At the DFT (r2SCAN) level, Sc<sub>3</sub>V<sub>2</sub>Si<sub>3</sub> (P6<sub>3</sub>/mcm, hexagonal) shows a magnetic moment per atom of 0.00 μB/atom. As measured, TbBS3 (Pna21) has a volume of 19.09 Å³/atom (298 K, diffraction). At the DFT (r2SCAN) level, TbBS<sub>3</sub> (Pna2<sub>1</sub>, orthorhombic) shows a volume of 19.3 Å³/atom. According to DFT-PBEsol, MnPd11 (Immm) (-0.8% biaxial strain in the (001) plane) (remark: not the ground state) has a magnetic moment per atom of 0.41 μB/atom. According to DFT (r2SCAN), PtSi<sub>3</sub>P<sub>2</sub> (P1, triclinic) (temperature: 300 K) has a κ<sub>L</sub> of 28 W/(m·K), a phonon thermal conductivity of the isotopically pure crystal of 29 W/(m·K), a lattice thermal conductivity at a crystallite size of 100 nm of 8.0 W/(m·K), a lattice component of thermal diffusivity of 14 mm²/s, a C<sub>V</sub> of 1.98 MJ/(m³ K) and a heat-capacity-weighted anharmonic phonon linewidth as a percentage of frequency of 0.34. At the SG4 level, LiSr<sub>2</sub>AuO<sub>4</sub> (P4/mmm, tetragonal) shows a hole effective mass (harmonic mean over directions) of 1.267 mₑ, a Hill shear modulus of 49.85 GPa, an aggregate Young's modulus Y (VRH) of 127.2 GPa, an elastic modulus C<sub>11</sub> of 238.4 GPa and an elastic modulus C<sub>12</sub> of 55.06 GPa. According to DFT (r2SCAN), an Y<sub>6</sub>AuS<sub>5</sub>(001) slab (C2/m, monoclinic) (3 Y termination above 3 S) has a vacuum work function of 3.86 eV. At the DFT (r2SCAN) level, NbW<sub>2</sub>Mo (Immm, orthorhombic) shows a calculated band gap E<sub>g</sub> of 0.00 eV. At the r2SCAN+U+rVV10 level, KSr<sub>2</sub>TiCl<sub>8</sub> (P2/m, monoclinic) shows an effective density of states in the valence band at room temperature of 1.7e+20 per cm³, an energy offset ΔE to the next same-spin valence band of 1.30 eV and a magnitude of the VBM offset between spin channels of 1.37 eV. At the DFT (r2SCAN) level, CdSnGeZnO<sub>4</sub> (Pm, monoclinic) shows a hole effective mass (harmonic mean over directions) of 0.680 mₑ and a Γ-point frequency of the computational cell's topmost phonon branch of 617.0 cm^-1. According to DFT (r2SCAN), CsSb<sub>2</sub>O<sub>4</sub>(PO<sub>4</sub>) (C2/m, monoclinic) has a rigidity modulus of 49.2 GPa, a modulus of elasticity in tension of 124 GPa, a transverse contraction ratio of 0.26, a density of 4.56 g/cc, an inverse volume compressibility of 84.0 GPa and a universal elastic anisotropy index of 0.71. According to r2SCAN with HSE06 band edges, lithium at the zinc position in Sr<sub>3</sub>ZnPtO<sub>6</sub> (R-3c, rhombohedral) (in the growth environment that most promotes this defect) (remark: further charges may be stable) has a formation energy ΔE<sub>f</sub> with the Fermi level at the center of the bandgap of -1.15 eV. According to DFT (r2SCAN), Pt5Ge2 (C2/c) has a volume of 16.2 Å³/atom.